magnesium carbodiimide (MgCN2) [R-3m] by DFT-PBEsol (remark: doubtful) -> mean coefficient of linear thermal expansion at T = 300 K 10.70 10⁻⁶/K, linear expansion coefficient α∥c at 300 K 2.620 10⁻⁶/K, average Grüneisen parameter at 300 K 1.213
B1 zirconium(IV) carbide, under an applied pressure of 3 GPa by PET-OMAD-S (machine-learned potential) -> mean coefficient of linear thermal expansion at T = 300 K 4.499 10⁻⁶/K, average Grüneisen parameter at 300 K 1.240 [experiment: ZrC (Fm-3m) at ambient pressure: linear thermal expansion coefficient = 6.82 10⁻⁶/K]
bcc elemental sodium, under an applied pressure of 6 GPa by DFT-PBEsol (remark: doubtful) -> mean coefficient of linear thermal expansion at T = 300 K 16.13 10⁻⁶/K, average Grüneisen parameter at 300 K 0.804 [experiment: Na (Im-3m) at ambient pressure: linear thermal expansion coefficient = 71 10⁻⁶/K, Grüneisen parameter = 1.25 (298 K, from thermal expansion data)]
zinc-blende InAs [F-43m], at 4.5 GPa by DFT-PBEsol (remark: doubtful) -> mean coefficient of linear thermal expansion at T = 300 K 1.028 10⁻⁶/K [experiment: InAs (zincblende, F-43m) at ambient pressure: linear thermal expansion coefficient = 5.3 10⁻⁶/K]
CdSO4 [I-4] by DFT-PBEsol (remark: doubtful) -> mean coefficient of linear thermal expansion at T = 300 K -8.815 10⁻⁶/K, average Grüneisen parameter at 300 K -0.204
rock-salt rubidium chloride, under an applied pressure of 1 GPa by DFT-PBEsol (remark: doubtful) -> mean coefficient of linear thermal expansion at T = 300 K 27.75 10⁻⁶/K, average Grüneisen parameter at 300 K 1.473 [experiment: RbCl (Fm-3m) at ambient pressure: linear thermal expansion coefficient = 38.13 10⁻⁶/K (powder, 293 to 463 K, X-ray diffraction); RbCl (rock salt, Fm-3m) at ambient pressure: Grüneisen parameter = 1.609 (295 K)]
B1 potassium iodide, under an applied pressure of 1 GPa by DFT-PBEsol (remark: doubtful) -> mean coefficient of linear thermal expansion at T = 300 K 29.34 10⁻⁶/K, average Grüneisen parameter at 300 K 1.478 [experiment: KI (Fm-3m) at ambient pressure: linear thermal expansion coefficient = 42.7 10⁻⁶/K, Grüneisen parameter = 1.58 (expansion)]
silver indium ditelluride (AgInTe2) [I-42d] by DFT-PBEsol (remark: doubtful: differences from other cells or methods may come from unequal k-meshes, smearings or other settings) -> mean coefficient of linear thermal expansion at T = 300 K 5.145 10⁻⁶/K, average Grüneisen parameter at 300 K 0.562 [experiment: linear thermal expansion coefficient = 4.3 10⁻⁶/K (chalcopyrite, polycrystal)]
β-YPS by DFT-PBEsol (remark: doubtful) -> mean coefficient of linear thermal expansion at T = 300 K 1.079 10⁻⁶/K [experiment: linear thermal expansion coefficient = 4.73 10⁻⁶/K (powder, 298.15 to 1773.15 K, high-temperature X-ray diffraction)]